[r²SCAN] CoPt2Cu in Cmmm, no. 65: energy above the hull (EAH) = 32 meV per atom, crystal binding energy relative to isolated atoms = 5.13 eV per atom, total density of states (TDOS) at E_F = 0.59 per eV per atom, bare electronic specific heat coefficient γ = 5.56 mJ/(mol K²), crystal density = 15.79 g/cm³, formation energy per atom including spin-orbit coupling = -0.123 eV per atom
[r²SCAN] Nb2BN in Cmcm, no. 63: vibrational entropy S_vib at T = 50 K = 2.0 J/(mol K), vibrational entropy S_vib at T = 100 K = 12.8 J/(mol K), vibrational entropy S_vib at T = 200 K = 41.6 J/(mol K), vibrational entropy S_vib at T = 298 K = 68.0 J/(mol K), vibrational entropy S_vib at T = 600 K = 126.8 J/(mol K), vibrational entropy S_vib at T = 1000 K = 175.2 J/(mol K)
[PBEsol+DMFT] MoP in P-6m2, no. 187: Sommerfeld parameter γ = 2.004 mJ/(mol K²) [experimental value: Sommerfeld coefficient = 2.38 mJ/(mol K²) (from the heat capacity, on a single crystal)]
[r²SCAN+rVV10] KAmNb6Cl18 in R3, no. 146: energy above the hull (EAH) = 6 meV per atom, crystal binding energy relative to isolated atoms = 4.41 eV per atom, total density of states (TDOS) at E_F = 0.45 per eV per atom, bare electronic specific heat coefficient γ = 27.8 mJ/(mol K²), crystal density = 3.87 g/cm³, formation energy per atom including spin-orbit coupling = -1.805 eV per atom
[r²SCAN] Ti5RuZn4 in P4/mmm, no. 123: energy above the hull (EAH) = 35 meV per atom, crystal binding energy relative to isolated atoms = 3.90 eV per atom, total density of states (TDOS) at E_F = 0.32 per eV per atom, bare electronic specific heat coefficient γ = 7.5 mJ/(mol K²), crystal density = 6.64 g/cm³
[PBEsol+DMFT] YNbP2 in R-3m, no. 166, at the lattice parameters of YHfP2: Sommerfeld parameter γ = 4.680 mJ/(mol K²)
[PBEsol+DMFT at 600 K with a fixed double counting] Co2Zn3 in P4132, double counting: fixed, bands: pbesol, kelvin: 600: magnetic-ion contribution to the states at the poorer edge of the DMFT gap (0 if there is no gap or a wide band sets it) = 0.00 %, electronic heat capacity coefficient by DMFT = 31.0 mJ/(mol K²)
[r²SCAN, harmonic, at constant volume] Mo5Ge3 in I4/mcm, no. 140: r2SCAN harmonic phonon heat capacity at 298 K = 185.6 J/(mol K)
[r²SCAN+rVV10] Ba2YInS5 in Cmc21, no. 36: heat capacity at constant volume (50 K) = 69.3 J/(mol K), heat capacity at constant volume (100 K) = 139.5 J/(mol K), heat capacity at constant volume (200 K) = 194.4 J/(mol K), heat capacity at constant volume (298 K) = 209.7 J/(mol K), heat capacity at constant volume (600 K) = 220.5 J/(mol K), heat capacity at constant volume (1000 K) = 223.2 J/(mol K)
[r²SCAN] Hf6PtSn in Pm-3: energy above the hull (EAH) = 73 meV per atom, crystal binding energy relative to isolated atoms = 6.29 eV per atom, total density of states (TDOS) at E_F = 1.00 per eV per atom, bare electronic specific heat coefficient γ = 18.96 mJ/(mol K²), crystal density = 14.03 g/cm³, formation energy per atom including spin-orbit coupling = -0.405 eV per atom
[PBEsol+DMFT] CoPd in P-6m2: Sommerfeld parameter γ = 75.80 mJ/(mol K²)
[r²SCAN+U] barysilite Pb8MnSi6O21: vibrational entropy S_vib at T = 50 K = 126 J/(mol K), vibrational entropy S_vib at T = 100 K = 310 J/(mol K), vibrational entropy S_vib at T = 200 K = 619 J/(mol K), vibrational entropy S_vib at T = 298 K = 860 J/(mol K), vibrational entropy S_vib at T = 600 K = 1379 J/(mol K), vibrational entropy S_vib at T = 1000 K = 1811 J/(mol K)